Q: What does r²SCAN+rVV10 give for K2MoO3Se (C2/m)?
A: The E_f is -2.0 eV per atom.

Task: estimate the r²SCAN+rVV10 result for KPd2Br5 (C2/c).
Answer: E_f -0.7 eV per atom

Q: What does GGA-PBEsol give for MgPd2Sn (Fm-3m)?
A: The E_f is -0.7 eV per atom.

Q: What does r²SCAN give for AcPd2Pb (Fm-3m)?
A: The E_f is -0.6 eV per atom.

Task: estimate the r²SCAN+D4 result for CdBrCl (R3m).
Answer: E_f -1.2 eV per atom

Q: What does r²SCAN+rVV10 give for Hf2TaRe (Fm-3m)?
A: The E_f is 0.0 eV per atom.

Task: estimate the r²SCAN+U+rVV10 result for Rb2CuMnCl6 (I4/mmm).
Answer: E_f -1.7 eV per atom

Q: What does HSE06 give for Sr2BiNbO6 (Pc)?
A: The E_f is -2.5 eV per atom.

Task: estimate the r²SCAN+rVV10 result for GeTeS (I2_12_12_1).
Answer: E_f -0.2 eV per atom

In the lab, YOCl (P4/nmm) shows a formation enthalpy of -1005 kJ/mol (powder, 298 K, solution calorimetry in 4 N HCl).
Task: estimate the r²SCAN+rVV10 result for rhombohedral yttrium oxide chloride.
Answer: E_f -3.5 eV per atom

Q: What does r²SCAN give for TiReF8 (Cmmm)?
A: The E_f is -2.9 eV per atom.

Q: What does r²SCAN+rVV10 give for Li2TiS3 (C2/c)?
A: The E_f is -1.6 eV per atom.